Computed values

* Sc2Te2.25S0.75 in Fddd, No. 70, disordered solid solution: HSE06 calculated band gap with spin-orbit coupling 0.53 eV, calculated least direct gap 0.79 eV, calculated gap bowing 0.80 eV, bowing with spin-orbit coupling 0.86 eV
* Sr2Ir3AuSb4 in P-4m2, No. 115: r2SCAN unscreened plasma energy of free electrons 4.14 eV, least unscreened plasma energy over polarisations 2.39 eV, lowest plasmon 14.78 eV, plasmonic quality −ε1/ε2 at 633 nm 0.38, sunlight absorbed by an opaque piece 44 %, daylight through a 10 nm film 41 %
* PtP2O6F2 in P-3: r²SCAN+rVV10 energy above hull 0.0 meV/atom, cohesive energy 4.92 eV/atom, density 4.80 g/cm³, formation energy with spin-orbit coupling -2.010 eV/atom
* TbNi4B in P6/mmm, No. 191: r2SCAN bulk modulus 175 GPa
* PtTl2 in I4/mcm, No. 140: r2SCAN shear modulus 23 GPa, Young's modulus 63 GPa
* lithium hexafluorohafnate (Li2HfF6) in P-31m, No. 162, H_{i} center, in the growth that favours it most: r²SCAN with HSE06 band edges formation energy with Fermi level at valence band top (charge +1) -3.82 eV, formation energy with Fermi level at valence band top (charge -1) 9.54 eV
* Ba7MnFe6F34 in C2/m: r²SCAN+U electron density of states mass 20 m_e, effective density of conduction states at 300 K 2.2e+21 per cm³, distance to the next conduction band of its spin 0.00 eV, distance to the conduction bottom of the other spin 0.10 eV, hole density of states mass 13 m_e, effective density of valence states at 300 K 1.2e+21 per cm³
* alpha-quartz germanium(IV) oxide, Al_{Ge}-Al_{Ge} associate: HSE06 binding energy (positive if they attract) (Fermi level at mid-gap) -0.70 eV, binding energy (positive if they attract) (Fermi level at the conduction band's bottom) -1.05 eV
* Ca2MgFeO6 in C2/m: r²SCAN+U log moment slope with log volume 0.23
* alpha-uranium tetrafluoride oxide: r2SCAN strongest Raman line 907 cm-1, strongest Raman line percent of area 15, strongest Raman line efficiency 56 ×10⁻⁹ per cm per sr, total Raman efficiency 370 ×10⁻⁹ per cm per sr, mean electronic permittivity 2.57
* KNaNbOF5 in P4/nmm, neutral Na vacancy, 36-atom cell, from the pure elements: SevenNet-0 (machine-learned potential) formation energy 4.60 eV
* lutetium manganite (LuMnO3) in Pnma, No. 62: r²SCAN+U energy above hull 34 meV/atom, density 8.38 g/cm³
* Rh2FeIn in P4/mmm, No. 123: r2SCAN resistivity times mean free path along worst axis 26.5 ×10⁻¹⁶ Ω m²
* Nb in Im-3m: LAK longitudinal speed of sound 4.86 km/s, transverse speed of sound 1.72 km/s, Debye temperature 211 K [measured: longitudinal speed of sound 4.92 km/s (polycrystal, 293 K), transverse speed of sound 2090 m/s, or 2.09 km/s, Debye temperature 276 K (bcc)]
* KCd4As3 in R-3m, No. 166: r²SCAN+rVV10 volume 25.8 Å³ per atom [measured: volume 25.91 Å³/atom (200 K, diffraction)]
* K2Na3TlBr6 in C2/m, No. 12: r²SCAN+SOC valence spin splitting 0.00 meV, valence spin splitting coefficient α 0.00 eV Å, conduction spin splitting 0.00 meV, conduction spin splitting coefficient α 0.00 eV Å
* Zr3AlN(001) [Cmcm]/AlSb(110) [F-43m] stack: r²SCAN+rVV10 (remark: this method failed a lab check: work of separation) work of separation 1.74 J/m²
* Cu6AlSi in P4/mmm, No. 123: r2SCAN resistivity times mean free path along worst axis 10.0 ×10⁻¹⁶ Ω m²
* CaMgZn2Se4 in Imm2, No. 44: PBEsol (remark: doubtful) hole mass (harmonic mean over directions) 1.399 m_e
* X2-yttrium oxyorthosilicate, N_{O} center, site 8f at 0.09 0.5 0.14: r²SCAN with HSE06 band edges transition level above valence band (+3/+2) 0.63 eV, transition level below conduction band (+3/+2) 5.88 eV, transition level above valence band (0/-1) 2.62 eV, transition level below conduction band (0/-1) 3.89 eV
* Ba3Fe2TeO9 in P63/mmc: r²SCAN+U net magnetic moment 0.00 μB per atom
* Ti4InSiN2 in P-6m2: PET-MAD-S 1.6 (machine-learned potential) bulk modulus 147 GPa
* Mg6HfS8 in Fm-3m, No. 225, holes in the valence band: HSE06+SOC Seebeck coefficient at 600 K (doping 1e+18 per cm³) 707 μV/K, Seebeck coefficient at 600 K (doping 1e+19 per cm³) 509 μV/K, Seebeck coefficient at 600 K (doping 1e+20 per cm³) 314 μV/K, Seebeck coefficient at 600 K (doping 1e+21 per cm³) 141 μV/K
* Ag2SnTe3 in Cmc21: r²SCAN+rVV10 shifted to the HSE06 gap calculated onset above band gap 0.06 eV, onset of direct absorption at 10 per μm 1.38 eV, direct absorption at 589 nm 18 per μm, efficiency of an ideal solar cell 0.5 μm thick by direct absorption 18.9 %